## monoclinic BeGe$_{2}$N$_{4}$Zn (space group Pc, No. 7)
a hybrid's calculation of manganese's light (HSE06 ΔSCF on r2SCAN+U's structure, scaled to measurement) results
E$_{em}$(Mn²⁺): 1.99 eV

## cubic BeF$_{4}$Mg (space group Ia-3d, No. 230)
a hybrid's calculation of manganese's light (HSE06 ΔSCF on r2SCAN+U's structure, scaled to measurement) results
E$_{em}$(Mn²⁺): 2.38 eV

## olivine-type GeMg$_{2}$Se$_{4}$
a hybrid's calculation of manganese's light (HSE06 ΔSCF on r2SCAN+U's structure, scaled to measurement) results
E$_{em}$(Mn²⁺): 1.77 eV